CdInGaSe₂Te₂ in C2, at p = 1 GPa / r2SCAN+SOC / computed Eg^dir: 1.307 eV
YAlN₂ in P3m1, +3% axial strain in the [11̄00] direction / QSGW / computed Eg^dir: 3.965 eV
alpha-quartz SiO₂, uniaxial strain ∥ [0001]: +1.5%, transverse dimensions constant / SOGGA11-X / computed Eg^dir: 9.877 eV; vs observed: unstrained SiO2 (P42/mnm): optical gap = 8.75 eV (single crystal, 290 K, optical absorption threshold)
C18H10Cl2O2S2 in P-1, at 8 GPa / r2SCAN+D4 / computed Eg^dir: 1.172 eV; vs observed: C18H10Cl2O2S2 (P-1) at ambient pressure: optical gap = 2.08 eV (295 K, optical spectroscopy)
BiRhI6 in C2 / r2SCANh / computed Eg^dir: 2.054 eV
Sr2Sc2O5 in P4/mmm, -1% uniaxial strain along [100] / DD-RSH-CAM / computed Eg^dir: 4.823 eV
RbIF in I4/mmm / DFT (LDA) / computed Eg^dir: 1.399 eV
Cu₂SnS₃ in Imm2, under biaxial strain of -2% in the (001) plane / HISS (remark: doubtful) / computed Eg^dir: 1.219 eV
(001) SnF₃ surface in Fm3̄m, film thickness 4.3 Å / DFT-HSE06 / computed Eg^dir: 4.683 eV
LiLa2TaO6 in R-3, (11-20) surface, 11.3 Å film / HISS+SOC (remark: doubtful: the cells may differ in a second way, such as a distortion that only some of them made, so their differences needn't come from the stated change) / computed Eg^dir: 6.072 eV
Ba₃B₂Ti₃O₁₂ in P6̄2m, (0001) in-plane biaxial strain of +1.6%, no out-of-plane cell relaxation / DFT-HSE06 / computed Eg^dir: 4.049 eV
chalcopyrite CuGaS₂ in I4̄2d / vdW-DF3-opt2 / computed Eg^dir: 0.664 eV; vs observed: band gap = 2.43 eV
Sb2S3 in Fddd / DFT-HSE06 / computed Eg^dir: 0.708 eV / median optical transition energy: 3.095 eV; vs observed: Sb2S3 (Pnma): smallest direct gap = 1.72 eV (single crystal, direct, optical absorption)
Pb₂CdS₂Se in Imm2, +2.25% shear, axes [001] and [100] / GW (G0W0@HSE06) / computed Eg^dir: 1.804 eV
Cs2UO4 in I4/mmm, (100) surface, 4.4 Å film / DFT-PBEsol / computed Eg^dir: 1.885 eV
wurtzite MgTe in P6₃mc / LAK / computed Eg^dir: 3.223 eV; vs observed: band gap = 3.49 eV (β, wurtzite, direct)
Ge₂S₃H₂ in R3̄ / MN12-SX / computed Eg^dir: 3.305 eV
SrCu2GeSe4 in P3221 / DFT-HSE06 / computed Eg^dir: 1.654 eV / median optical transition energy: 5.306 eV
Na₂CaGeCl₆ in R3, at p = 1 GPa / HSEsol / computed Eg^dir: 4.993 eV
PbCd₃Se₃Te in Pmm2, under biaxial strain of -3% in the (010) plane / B3LYP / computed Eg^dir: 2.529 eV
Al8P5Sb3 in Amm2 / DD-r2SCANH / computed Eg^dir: 1.596 eV
(100) SrO₃ surface in Aea2, film thickness 14.7 Å / DFT-HSE06 / computed Eg^dir: 4.453 eV
KTlPb2Cl6 in R3 / DD-RSH-CAM / computed Eg^dir: 4.983 eV
CaMoN₂ in P6₃/mmc / GW (G0W0@r2SCAN) / computed Eg^dir: 1.650 eV
Li₂GeCl₄ in I4/mmm / DFT-HSE06 / computed Eg^dir: 1.957 eV / directionally averaged hole effective mass (harmonic mean): 0.185 m_e
ordered Cs₀.₅Na₁.₅S in P4̄m2 / DFT-HSE06 / computed Eg^dir: 3.055 eV / directionally averaged hole effective mass (harmonic mean): 1.611 m_e
C8H4Cl2N2 in C2/c, at 1 GPa / rVV10 / computed Eg^dir: 2.415 eV
C₁₀H₆Cl₂N₂S₂ in P1̄ / SCAN+rVV10 / computed Eg^dir: 2.646 eV
Sc2Se2Te in Immm, at 1 GPa / DFT (LDA) / computed Eg^dir: 1.099 eV
pseudocubic Si3P4 in P-43m, -0.75% biaxial strain in the (110) plane / PBE0-1/3 / computed Eg^dir: 2.109 eV
Li₆PO₅I in F4̄3m / QSGW / computed Eg^dir: 9.199 eV
GaSe, freestanding sheet, bilayer, 0° twist, Se atop Se / HSE06+D3 / computed Eg^dir: 2.529 eV / interlayer binding energy Eb of the two sheets: 0.137 J/m2